Computed values

r2SCAN with the coupling to phonons run on Sc₂Mg₂Ag (space group I4/mmm, no. 139) finished: Sommerfeld coefficient γ in r2SCAN, with any correction for spin-orbit coupling = 10.51 mJ/(mol K²)
DFT-r2SCAN run on CdZn₄Se₄S(010) surface (space group Imm2, no. 44) finished: surface energy = 0.40 J/m²
DFT-r2SCAN run on Fe2Ni9Pb (space group P4/mmm) finished: bulk modulus = 188 GPa
DFT-r2SCAN run on SrAuGa6 (space group P4/mmm) finished: plasma frequency = 5.56 eV, rms Fermi velocity = 8.70 ×10⁵ m/s, resistivity times mean free path = 15.0 ×10⁻¹⁶ Ω m², lowest plasma frequency = 3.68 eV, highest plasma frequency = 6.30 eV, resistivity times mean free path along best axis = 11.9 ×10⁻¹⁶ Ω m²
DFT-r2SCAN run on Nb₂RuCu (space group Fm3̄m, no. 225) finished: lowest optical phonon at the zone centre (negative if imaginary) = 58.62 cm⁻¹
r2SCAN+rVV10 run on HgZnTe2 (space group Pmn21) finished: mean Bader charge (Hg) = 0.17 e, mean Bader charge (Zn) = 0.60 e, mean Bader charge (Te) = -0.38 e
r2SCAN+rVV10 run on Pt (100)–MoS₂ monolayer interface finished: unrelaxed work of separation = 1.695 J/m², spacing = 2.225 Å, work function of the contact = 5.825 eV, change of vacuum level on adding the sheet = -0.739 eV
DFT-r2SCAN run on TmTa₃B₈ (space group P6/mmm, no. 191) finished: volume = 9.6 Å³ per atom
DFT-PBEsol run on Co(0001) surface (space group P6/mmm, no. 191), 5.6-Å-thick slab finished: work function = 4.41 eV [measured: Co (hcp, P63/mmc): work function = 5.1 eV ((0001) face, 300 K, photoemission)]
DFT-r2SCAN run on Sc₈CoGa₂ (space group C2/m, no. 12) finished: electrons per atom (filled shells, Sc 3d) = 1.9, band centre from the Fermi level (filled shells, Sc 3d) = -1.35 eV, electrons per atom (filled shells, Co 3d) = 7.9, band centre from the Fermi level (filled shells, Co 3d) = -2.11 eV, electrons per atom (filled shells, Ga 4s) = 1.3, band centre from the Fermi level (filled shells, Ga 4s) = -6.62 eV
DFT-r2SCAN run on Ba₄La₂Cu₆O₁₃ (space group Fmmm, no. 69) finished: distance to the next valence band of its spin = 0.03 eV
r2SCAN with the coupling to phonons run on SrMgIn₃ (space group I4̄m2, no. 119) finished: Sommerfeld coefficient γ in r2SCAN, with any correction for spin-orbit coupling = 3.51 mJ/(mol K²)